DFT results

crystal	symmetry	system	theory	remark	V/N [A^3/atom]	measured
trigonal Al2HfMgPt2	No. 164	-	r²SCAN	-	16.5	-
monoclinic FFeO	No. 4	-	r²SCAN+U	-	11.1	-
orthorhombic La3Si	No. 63	-	r²SCAN	-	32.8	-
rhombohedral AsO6SbSc2	No. 160	+1.6% biaxial strain in the (10-10) plane	GGA-PBEsol	-	14.7	-
hexagonal KMo2NbSe6	No. 189	-	r²SCAN	-	25.7	-
hexagonal CGaNbTa	No. 187	-	r²SCAN	-	14.3	-
ScAsO3	C2/c	-	r²SCAN	-	13.7	-
orthorhombic AsF2Rb5S4	No. 38	-	r²SCAN+rVV10	-	30.8	-
monoclinic GaInSTe2	No. 8	-	HSE06+D3(BJ)	-	27.2	-
hexagonal CSbSc2	No. 194	-	r²SCAN+rVV10	-	17.9	-
orthorhombic CsI3Sn	No. 62	-	GGA-PBEsol	it relaxed far from the starting structure	45.0	volume = 43.59 Å³/atom (300 K, diffraction)
tetragonal CaO4W	-	-	AM05	-	13.0	volume = 13.03 Å³/atom (diffraction)
rhombohedral In7NP6	No. 160	-	GFN1-xTB (tight binding)	-	25.3	-
monoclinic Ga4HLa4	No. 8	-	r²SCAN	-	25.1	-
trigonal Cl6CsHgTl	No. 149	-	MACE-MPA-0 (machine-learned potential)	-	37.7	-
BaMgCu2Al2	P-3m1	-	r²SCAN	-	21.6	-
monoclinic La5O12Sn2	No. 12	-	HSE06	-	15.7	-
Ti3V3Ge5	C2/m	-	GGA-PBE	-	15.0	-
trigonal CrGa2ScSe6	No. 156	-	r²SCAN+rVV10	-	23.4	-
monoclinic C16H14N2O4Pb	No. 15	-	r²SCAN+rVV10	-	10.0	-
trigonal PdSi9	No. 164	-	r²SCAN	-	19.3	-
monoclinic Al2Au3Cu	No. 12	-	r²SCAN	-	15.9	-
cubic Cl6Rb2Se	No. 225	-	PET-MAD-S 1.6 (machine-learned potential)	-	28.4	volume = 27.59 Å³/atom (diffraction)
AgAsS2	R-3	-	r²SCAN+rVV10	-	21.2	volume = 21.44 Å³/atom (diffraction)